First-principles data

- orthorhombic strontium thiogallate in Fddd, 600 K: DFT-r2SCAN lattice thermal conductivity κ$_L$ 1.6 W m⁻¹ K⁻¹, k$_L$ (no isotope scattering) 1.6 W m⁻¹ K⁻¹, lattice thermal conductivity at a crystallite size of 100 nm 1.2 W m⁻¹ K⁻¹, lattice component of thermal diffusivity 0.96 mm²/s, isochoric heat capacity per unit volume 1.70 MJ/(m³ K), heat-capacity-weighted anharmonic linewidth (% of frequency) 4.2
- rhombohedral ZnAlPSe in R3m, 600 K: DFT-r2SCAN lattice thermal conductivity κ$_L$ 11 W m⁻¹ K⁻¹, k$_L$ (no isotope scattering) 11 W m⁻¹ K⁻¹, lattice thermal conductivity at a crystallite size of 100 nm 6.4 W m⁻¹ K⁻¹, lattice component of thermal diffusivity 5.8 mm²/s, isochoric heat capacity per unit volume 1.87 MJ/(m³ K), heat-capacity-weighted anharmonic linewidth (% of frequency) 1.9
- Mg2SeS in R-3m, at 600 K: DFT-r2SCAN lattice thermal conductivity κ$_L$ 2.7 W m⁻¹ K⁻¹, k$_L$ (no isotope scattering) 2.7 W m⁻¹ K⁻¹, lattice thermal conductivity at a crystallite size of 100 nm 2.2 W m⁻¹ K⁻¹, lattice component of thermal diffusivity 1.3 mm²/s, isochoric heat capacity per unit volume 2.13 MJ/(m³ K), heat-capacity-weighted anharmonic linewidth (% of frequency) 6.0
- orthorhombic PbGa$_2$O$_4$ in Ama2, 300 K: DFT-r2SCAN phononic part of the thermal conductivity for heat flow along the crystallographic a axis 1.2 W m⁻¹ K⁻¹, lattice contribution to the b-axis thermal conductivity 1.3 W m⁻¹ K⁻¹, lattice part of the thermal conductivity along c 1.2 W m⁻¹ K⁻¹
- TlErSe2 in R-3m, at 300 K: r2SCAN+rVV10 lattice thermal conductivity κ$_L$ 1.6 W m⁻¹ K⁻¹, k$_L$ (no isotope scattering) 1.6 W m⁻¹ K⁻¹, lattice thermal conductivity at a crystallite size of 100 nm 1.2 W m⁻¹ K⁻¹, lattice component of thermal diffusivity 1.1 mm²/s, isochoric heat capacity per unit volume 1.45 MJ/(m³ K), heat-capacity-weighted anharmonic linewidth (% of frequency) 2.5
- rhombohedral InAl(BO$_3$)$_2$ in R-3, 300 K: DFT-r2SCAN phononic part of the thermal conductivity for heat flow along the crystallographic a axis 20 W m⁻¹ K⁻¹, lattice contribution to the b-axis thermal conductivity 20 W m⁻¹ K⁻¹, lattice part of the thermal conductivity along c 17 W m⁻¹ K⁻¹
- tetragonal BeGeN$_2$ in I-42d, 600 K: DFT-r2SCAN phononic part of the thermal conductivity for heat flow along the crystallographic a axis 29 W m⁻¹ K⁻¹, lattice contribution to the b-axis thermal conductivity 29 W m⁻¹ K⁻¹, lattice part of the thermal conductivity along c 34 W m⁻¹ K⁻¹
- paracostibite cobalt antimony sulfide, 300 K: DFT-r2SCAN phononic part of the thermal conductivity for heat flow along the crystallographic a axis 16 W m⁻¹ K⁻¹, lattice contribution to the b-axis thermal conductivity 17 W m⁻¹ K⁻¹, lattice part of the thermal conductivity along c 13 W m⁻¹ K⁻¹; vs experimental value: thermal conductivity = 7.86 W/(m K) (polycrystal, 98% dense, 300 K, laser flash with DSC heat capacity)
- tetragonal gallium orthoarsenate in I4$_1$md, 600 K: DFT-r2SCAN lattice thermal conductivity κ$_L$ 6.9 W m⁻¹ K⁻¹, k$_L$ (no isotope scattering) 6.9 W m⁻¹ K⁻¹, lattice thermal conductivity at a crystallite size of 100 nm 5.4 W m⁻¹ K⁻¹, lattice component of thermal diffusivity 1.8 mm²/s, isochoric heat capacity per unit volume 3.91 MJ/(m³ K), heat-capacity-weighted anharmonic linewidth (% of frequency) 3.6
- tetragonal Sr$_4$CaTe$_5$ in I4/mmm, 300 K: r2SCAN+rVV10 lattice thermal conductivity κ$_L$ 7.4 W m⁻¹ K⁻¹, k$_L$ (no isotope scattering) 7.6 W m⁻¹ K⁻¹, lattice thermal conductivity at a crystallite size of 100 nm 4.8 W m⁻¹ K⁻¹, lattice component of thermal diffusivity 6.6 mm²/s, isochoric heat capacity per unit volume 1.12 MJ/(m³ K), heat-capacity-weighted anharmonic linewidth (% of frequency) 1.2
- orthorhombic Y$_2$HfO$_5$ in Cmcm, 300 K: DFT-r2SCAN lattice thermal conductivity κ$_L$ 10 W m⁻¹ K⁻¹, k$_L$ (no isotope scattering) 10 W m⁻¹ K⁻¹, lattice thermal conductivity at a crystallite size of 100 nm 6.1 W m⁻¹ K⁻¹, lattice component of thermal diffusivity 4.8 mm²/s, isochoric heat capacity per unit volume 2.11 MJ/(m³ K), heat-capacity-weighted anharmonic linewidth (% of frequency) 1.7
- orthorhombic AgAsS in Pnma, 300 K: DFT-r2SCAN lattice thermal conductivity κ$_L$ 0.99 W m⁻¹ K⁻¹, k$_L$ (no isotope scattering) 0.99 W m⁻¹ K⁻¹, lattice thermal conductivity at a crystallite size of 100 nm 0.82 W m⁻¹ K⁻¹, lattice component of thermal diffusivity 0.60 mm²/s, isochoric heat capacity per unit volume 1.65 MJ/(m³ K), heat-capacity-weighted anharmonic linewidth (% of frequency) 6.0
- monoclinic Mg$_2$Rh$_3$O$_8$ in C2/m, 600 K: DFT-r2SCAN phononic part of the thermal conductivity for heat flow along the crystallographic a axis 3.1 W m⁻¹ K⁻¹, lattice contribution to the b-axis thermal conductivity 5.3 W m⁻¹ K⁻¹, lattice part of the thermal conductivity along c 6.0 W m⁻¹ K⁻¹
- rhombohedral BaMg$_2$(AsO$_4$)$_2$ in R-3, 600 K: DFT-r2SCAN phononic part of the thermal conductivity for heat flow along the crystallographic a axis 2.3 W m⁻¹ K⁻¹, lattice contribution to the b-axis thermal conductivity 2.3 W m⁻¹ K⁻¹, lattice part of the thermal conductivity along c 1.1 W m⁻¹ K⁻¹
- orthorhombic Ca$_3$Te$_2$Se in Immm, 600 K: r2SCAN+rVV10 phononic part of the thermal conductivity for heat flow along the crystallographic a axis 3.1 W m⁻¹ K⁻¹, lattice contribution to the b-axis thermal conductivity 3.8 W m⁻¹ K⁻¹, lattice part of the thermal conductivity along c 3.0 W m⁻¹ K⁻¹
- orthorhombic BaLaAgS$_3$ in Pnma, 300 K: r2SCAN+rVV10 lattice thermal conductivity κ$_L$ 1.7 W m⁻¹ K⁻¹, k$_L$ (no isotope scattering) 1.7 W m⁻¹ K⁻¹, lattice thermal conductivity at a crystallite size of 100 nm 1.3 W m⁻¹ K⁻¹, lattice component of thermal diffusivity 1.1 mm²/s, isochoric heat capacity per unit volume 1.51 MJ/(m³ K), heat-capacity-weighted anharmonic linewidth (% of frequency) 2.1